Computed values

Task: estimate the AM05 result for tetragonal ordered CsLiSe0.5Te0.5 in P4mm.
Answer: mean electron mass 0.26 electron masses

Task: estimate the r2SCAN result for CaPtGe in P21/c.
Answer: width of hyperbolic range 0.00 eV and mean interband ε2 from 800 to 2500 nm 26

Task: estimate the r²SCAN+SOC result for electrons as charge carriers in orthorhombic SrCaMgSbP in Cmc2_1.
Answer: Seebeck coefficient at 600 K (doping 1e+18 per cm³) -499 μV/K, Seebeck coefficient at 600 K (doping 1e+19 per cm³) -304 μV/K, Seebeck coefficient at 600 K (doping 1e+20 per cm³) -133 μV/K and Seebeck coefficient at 600 K (doping 1e+21 per cm³) -58 μV/K

In the lab, Ag2GeS3 (Cmc21) shows an optical gap of 2.04 eV (extrapolated as for an indirect gap, at an unstated temperature, by diffuse reflectance, on a polycrystalline sample).
Q: What does HSE06, with r²SCAN's spin-orbit correction give for orthorhombic Ag2GeS3 in Cmc2_1?
A: The calculated band gap in the cell is 1.63 eV.

Task: estimate the r2SCAN result for hexagonal intermetallic NiGa in P6/mmm.
Answer: permittivity at 633 nm (ε1) -8.1 and permittivity at 633 nm (ε2) 19

Task: estimate the r2SCAN result for EuHf(SO4)3 in R3c.
Answer: mean Bader basin volume (Eu) 19.9 Å³, mean Bader basin volume (Hf) 10.2 Å³, mean Bader basin volume (S) 3.5 Å³ and mean Bader basin volume (O) 16.9 Å³

Q: What does HSE06 give for a (001)-oriented monoclinic NaSO2 surface in P2/c (5.8 Å thick)?
A: The surface ionization energy is 5.15 eV.

Task: estimate the r²SCAN+U result for rhombohedral SrNi2TeO6 in R3.
Answer: distance to the next valence band of its spin 0.00 eV

Q: What does r2SCAN give for tetragonal CeMgSbN in P4/nmm?
A: The electron mass (in the ab plane) is 8.4 m_e and the electron mass (along c) is 15 m_e.

Task: estimate the r2SCAN result for a neutral vacancy on the Se sublattice (VSe) (site 1 of 3) in rhombohedral strontium yttrium selenide SrY4Se5 in R-3m (30-site supercell).
Answer: density of states within about 0.4 eV of the Fermi level 0.431 states/eV per atom

Task: estimate the HSE06 result for a (101)-oriented tetragonal barium lanthanum palladium oxide BaLa2PdO5 surface in P4/mbm (La-terminated, with 2 O beneath, from the bulk band edges).
Answer: surface electron affinity 0.35 eV

Task: estimate the r2SCAN result for rhombohedral calcium indium tin oxide CaIn2SnO6 in R3.
Answer: elastic constant (C15) 8.9 GPa

Q: What does r2SCAN give for monoclinic intermetallic Mg2Pd2Al3 in C2/m?
A: The permittivity at 633 nm (ε1) is -3.8 and the permittivity at 633 nm (ε2) is 20.

Q: What does HSE06 give for orthorhombic lanthanum tin sulfide La6SnS4 in Cmcm?
A: The calculated band gap is 0.00 eV.

Q: What does r2SCAN give for a (221)-oriented orthorhombic scandium nickel silicide ScNi4Si surface in Cmmm (spin-unpolarized)?
A: The work function is 4.18 eV.

Q: What does HSE06 give for monoclinic intermetallic Ta2Ru2RhCo3 in C2/m?
A: The calculated band gap is 0.00 eV.